- AgBaP (space group P2_13): hybrid DFT (HSE06) calculated VBM–CBM gap 1.46 eV
- SrUO4 (space group R-3m): DFT (r2SCAN) calculated VBM–CBM gap 2.30 eV
- AuCsNa2O2 (space group Pnnm): hybrid DFT (HSE06) calculated VBM–CBM gap 3.19 eV
- Ag(C6H4N2)2(NO3) (space group C2): hybrid DFT (HSE06) calculated VBM–CBM gap 3.12 eV
- Cr2PtW (space group Ama2): DFT (r2SCAN) calculated VBM–CBM gap 0.00 eV
- SrAu2Sn2 (space group P4/nmm): DFT (PBEsol) calculated VBM–CBM gap 0.00 eV
- HfTiPd2W2 (space group Imm2), +1.5% uniaxial strain along [010]: mBEEF calculated VBM–CBM gap 0.00 eV
- C3GeSi2 (space group Cm): rSCAN calculated VBM–CBM gap 2.01 eV
- Sn0.762Pt0.238Se2 (space group P-3m1), random alloy: hybrid DFT (HSE06) calculated VBM–CBM gap 1.34 eV
- Mg4PdRh (space group P4/mmm): DFT (r2SCAN) calculated VBM–CBM gap 0.00 eV
- Lu2PbSe4 (space group Pnma): hybrid DFT (HSE06) calculated VBM–CBM gap 2.35 eV
- Cs11La13N2S17Se6 (space group Pm): DFT (r2SCAN) calculated VBM–CBM gap 1.58 eV
- BaGa4Se7 (space group Pc): hybrid DFT (HSE06) calculated VBM–CBM gap 2.61 eV; vs experiment: band gap 2.73 eV
- As4SnY3 (space group Pm-3m): DFT (PBEsol) calculated VBM–CBM gap 0.00 eV
- sylvanite AgAuTe4: hybrid DFT (HSE06) calculated VBM–CBM gap 0.00 eV; vs experiment: band gap 0 eV (metallic, no gap)
- PbAlF7 (space group P21): hybrid DFT (HSE06) calculated VBM–CBM gap 3.95 eV
- O6WZn3 (space group R-3): r2SCAN+rVV10 calculated VBM–CBM gap 2.75 eV
- In4P6S18 (space group P2_1/c), on the r2SCAN+rVV10 structure: HISS calculated VBM–CBM gap 3.04 eV
- CdSe2 (space group Pnnm): hybrid DFT (HSE06) calculated VBM–CBM gap 0.84 eV
- Ca3Se4Sn (space group P4/mmm): GLLB-SC calculated VBM–CBM gap 0.79 eV
- BaO6PuTi (space group P-31c): hybrid DFT (HSE06) calculated VBM–CBM gap 2.59 eV
- K3O6Rh2 (space group R-3): DFT (r2SCAN) calculated VBM–CBM gap 0.00 eV
- rhombohedral Sb2Te3 (space group R-3m), on the r2SCAN+rVV10 structure: G₀W₀@HSE06 calculated VBM–CBM gap 0.50 eV; vs experiment: band gap 0.3 eV (rhombohedral)
- TaNb2Ru (space group F-43m), on the lattice of TaV2Ru: hybrid DFT (HSE06) calculated VBM–CBM gap 0.00 eV